Volume: theory against experiment

Ba2(ClO2)4·7H2O (C2/c)
- calculated, r2SCAN+rVV10: 10.91 Å³/atom
- expt.: 11.38 Å³/atom (150 K, diffraction)

Na3SiO3(OH)·H2O (P21/c)
- calculated, DFT-r2SCAN: 10.37 Å³/atom
- expt.: 10.53 Å³/atom (diffraction)

C4O4N4Cl2 (P21/c)
- calculated, r2SCAN+rVV10: 13.66 Å³/atom
- expt.: 13.96 Å³/atom (150 K, diffraction)

NaGeNbO5 (P21/c)
- calculated, DFT-r2SCAN: 12.88 Å³/atom
- calculated, r2SCAN+rVV10: 12.67 Å³/atom
- expt.: 12.87 Å³/atom (diffraction)

C22H22Cl2S2 (P-1)
- calculated, r2SCAN+rVV10: 9.51 Å³/atom
- expt.: 10.00 Å³/atom (100 K, diffraction)
- expt.: 9.95 Å³/atom (120 K, diffraction)

C2H10MgN8O4 (P21/c)
- calculated, r2SCAN+rVV10: 8.81 Å³/atom
- expt.: 9.19 Å³/atom (173 K, diffraction)

CsScCl3 (P63/mmc)
- calculated, DFT-r2SCAN: 29.02 Å³/atom
- calculated, DFT-PBE: 30.38 Å³/atom
- calculated, DFT-PBEsol: 27.63 Å³/atom
- expt.: 28.28 Å³/atom (diffraction)

spinel NiCr2O4 (Fd-3m)
- calculated, DFT-r2SCAN: 10.19 Å³/atom
- calculated, DFT-HSE06: 10.25 Å³/atom
- calculated, DFT-PBEsol: 9.886 Å³/atom
- expt.: 10.24 Å³/atom (302 K, diffraction)

Ca3Fe2Ge3O12 garnet
- calculated, r2SCAN+U: 11.74 Å³/atom
- expt.: 11.69 Å³/atom (300 K, diffraction)

C11H7ClFN3O (Cc)
- calculated, r2SCAN+rVV10: 10.49 Å³/atom
- expt.: 11.00 Å³/atom (120 K, diffraction)

(C4H14N2)(ClO4)2 (C2/m)
- calculated, r2SCAN+D4: 9.21 Å³/atom
- expt.: 9.68 Å³/atom (296 K, diffraction)

Na4Cr3UO14 (P-1)
- calculated, DFT-r2SCAN: 14.38 Å³/atom
- calculated, r2SCAN+rVV10: 13.88 Å³/atom
- expt.: 14.53 Å³/atom (diffraction)

gamma-CsPbI3 (Pnma)
- calculated, DFT-HSE06: 47.51 Å³/atom
- calculated, PBE0: 49.31 Å³/atom
- calculated, DFT-PBE: 48.57 Å³/atom
- expt.: 44.51 Å³/atom (295 K, diffraction)
- expt.: 47.46 Å³/atom (295 K, diffraction)
- expt.: 44.39 Å³/atom (293 K, diffraction)

TbTiSi (P4/nmm)
- calculated, DFT-PBEsol: 19.65 Å³/atom
- calculated, DFT-r2SCAN: 20.77 Å³/atom
- calculated, MACE-MPA-0 (machine-learned potential): 20.22 Å³/atom
- expt.: 20.44 Å³/atom (diffraction)

Ba3Y2Cu2PtO10 (C2/m)
- calculated, r2SCAN+U: 14.39 Å³/atom
- calculated, DFT-HSE06: 14.32 Å³/atom
- calculated, DFT-r2SCAN: 14.38 Å³/atom
- expt.: 14.38 Å³/atom (diffraction)

Ba2Hg (I4/mmm)
- calculated, DFT-r2SCAN: 45.72 Å³/atom
- calculated, DFT-HSE06: 46.56 Å³/atom
- calculated, DFT-PBEsol: 42.46 Å³/atom
- expt.: 44.66 Å³/atom (diffraction)